1. CaIr2Zn4 (space group I4/mmm), (101) face, 4.1-Å-thick slab: HSEsol calculated band gap 0.00 eV
2. Na2CaCdSb2 (space group Pmc21): DFT-HSE06 calculated band gap 0.98 eV
3. CdRh2Sn (space group Fm-3m): DFT-HSE06 calculated band gap 0.00 eV
4. LaTiP2 (space group R-3m), lattice parameters set to LaScP2 values: DFT-r2SCAN calculated band gap 0.00 eV
5. Ba2CoIr3O12 (space group C2/m): DFT-HSE06 calculated band gap 0.00 eV
6. RuCo2Ni2 (space group R-3m), biaxial ε_∥ = +0.8%, (0001) plane: HISS calculated band gap 0.00 eV
7. CsSrCO3F (space group P-6m2): vdW-DF-cx calculated band gap 4.45 eV
8. Li3FeAl2O6 (space group I-42d): r²SCAN+U calculated band gap 3.70 eV
9. Sc2GaP (space group Cmcm), biaxial ε_∥ = +0.5%, (001) plane: DFT-r2SCAN calculated band gap 0.00 eV
10. In4PSb3 (space group P-4m2): HSE12s calculated band gap 0.35 eV
11. Ge3SiC2 (space group Cm), at 7.5 gigapascals: DFT-HSE06 calculated band gap 0.00 eV
12. Ca2GdTaO6 (space group Pc): DFT-HSE06 calculated band gap 6.02 eV
13. Tb2SnS5 (space group Pbam): DFT-HSE06 (remark: 4f levels left out) calculated band gap 0.93 eV
14. K2UO2F4 (space group C2/m): DFT-HSE06 calculated band gap 5.08 eV
15. Rb2PdH6 (space group Fm-3m), at 3 GPa: DD-PBE0 calculated band gap 5.74 eV
16. CdCr2S4 thiospinel: DFT-HSE06 calculated band gap 1.97 eV; vs experiment: optical gap = 1.57 eV (optical absorption edge at room temperature)
17. Ca2La (space group Cmcm): DFT-r2SCAN calculated band gap 0.00 eV
18. KY2NiC5 (space group Pmn21): DFT-r2SCAN calculated band gap 0.00 eV
19. Bi2RuO7 (space group P4mm): r²SCAN+rVV10 calculated band gap 0.00 eV
20. Rb2PdCl3F (space group Amm2): DFT-HSE06 calculated band gap 3.23 eV
21. CsCm(SeO4)2 (space group P-3): DFT-r2SCAN calculated band gap 4.01 eV
22. RbCuTe3 (space group P21/c): DFT-HSE06 calculated band gap 1.02 eV
23. BaCa2AgF8 (space group P-1): DFT-HSE06 calculated band gap 3.00 eV
24. La3YSc4Sb4 (space group I4mm), [001], [100] shear strain component = +3.6%: DFT-r2SCAN calculated band gap 0.00 eV